Ir2B3 (P63/mmc) by GGA-PBEsol (remark: doubtful: differences from other cells or methods may come from unequal k-meshes, smearings or other settings) → mean linear thermal expansion coefficient at 300 K 5.519 10⁻⁶/K, mean Grüneisen parameter at 300 K 1.625, entropy at 298.15 K 103.85 J/(mol K)
BaSr3Si8 (barium strontium silicide) (No. 155) by PET-OMAD-S (machine-learned potential) → mean linear thermal expansion coefficient at 300 K 10.62 10⁻⁶/K, mean Grüneisen parameter at 300 K 1.123, heat capacity at constant pressure at 300 K 273.7 J/(mol K), entropy at 298.15 K 364.2 J/(mol K)
Si3GeC4 (No. 215) by r²SCAN → mean linear thermal expansion coefficient at 300 K 2.575 10⁻⁶/K, mean Grüneisen parameter at 300 K 0.772, heat capacity at constant pressure at 300 K 112.72 J/(mol K), entropy at 298.15 K 76.000 J/(mol K)
Ni-W-Cu compound Ni2WCu (No. 123) by PET-OMAD-S (machine-learned potential) (remark: doubtful: differences from other cells or methods may come from unequal k-meshes, smearings or other settings) → mean linear thermal expansion coefficient at 300 K 13.43 10⁻⁶/K, mean Grüneisen parameter at 300 K 2.604, heat capacity at constant pressure at 300 K 96.48 J/(mol K), entropy at 298.15 K 125.04 J/(mol K)
HfGeO4 (No. 88) by PET-OMAD-S (machine-learned potential) → mean linear thermal expansion coefficient at 300 K 4.859 10⁻⁶/K, mean Grüneisen parameter at 300 K 1.117, heat capacity at constant pressure at 300 K 109.62 J/(mol K), entropy at 298.15 K 102.66 J/(mol K)
rock-salt YSb (Fm-3m) by PET-OMAD-S (machine-learned potential) → mean linear thermal expansion coefficient at 300 K 10.45 10⁻⁶/K, mean Grüneisen parameter at 300 K 1.483, heat capacity at constant pressure at 300 K 48.98 J/(mol K), entropy at 298.15 K 78.74 J/(mol K)
NaCl-type BaO by GGA-PBEsol → mean linear thermal expansion coefficient at 300 K 15.11 10⁻⁶/K, mean Grüneisen parameter at 300 K 1.874, heat capacity at constant pressure at 300 K 48.32 J/(mol K), entropy at 298.15 K 73.70 J/(mol K) [experimental value: linear thermal expansion coefficient = 17.8 10⁻⁶/K (mean), Grüneisen parameter = 1.56, heat capacity = 47.3 J/(mol K) (298.15 K), standard entropy = 70.2 J/(mol K) (298 K)]
SrLi (P4/mmm) by GGA-PBEsol → mean linear thermal expansion coefficient at 300 K 26.93 10⁻⁶/K, mean Grüneisen parameter at 300 K 0.938, heat capacity at constant pressure at 300 K 50.24 J/(mol K), entropy at 298.15 K 82.72 J/(mol K)
HfSi (hafnium silicide) (No. 225) by GGA-PBEsol → mean linear thermal expansion coefficient at 300 K 7.028 10⁻⁶/K, mean Grüneisen parameter at 300 K 1.349, heat capacity at constant pressure at 300 K 45.10 J/(mol K), entropy at 298.15 K 58.30 J/(mol K)
SiGeO4 (No. 20) by r²SCAN → mean linear thermal expansion coefficient at 300 K 12.21 10⁻⁶/K, mean Grüneisen parameter at 300 K 0.374, heat capacity at constant pressure at 300 K 96.84 J/(mol K), entropy at 298.15 K 101.10 J/(mol K)
Ru by GGA-PBEsol → mean linear thermal expansion coefficient at 300 K 5.780 10⁻⁶/K, thermal expansion coefficient across the c axis at 300 K 5.380 10⁻⁶/K, thermal expansion coefficient along the c axis at 300 K 6.579 10⁻⁶/K, mean Grüneisen parameter at 300 K 2.061, heat capacity at constant pressure at 300 K 23.76 J/(mol K), entropy at 298.15 K 27.45 J/(mol K) [experimental value: linear thermal expansion coefficient = 6.4 10⁻⁶/K (298 K), linear thermal expansion coefficient = 6.7 10⁻⁶/K (hcp, in the basal plane, 300 K), linear thermal expansion coefficient = 8.63 10⁻⁶/K (hexagonal, along c, 298 K), heat capacity = 24.3 J/(mol K) (298 K), standard entropy = 28.5 J/(mol K) (298.15 K, evaluated compilation)]
Mg4Cu4Sn3Sb (magnesium copper tin antimonide) (No. 215) by PET-OMAD-S (machine-learned potential) → mean linear thermal expansion coefficient at 300 K 17.35 10⁻⁶/K, mean Grüneisen parameter at 300 K 1.772, heat capacity at constant pressure at 300 K 291.7 J/(mol K), entropy at 298.15 K 414.2 J/(mol K)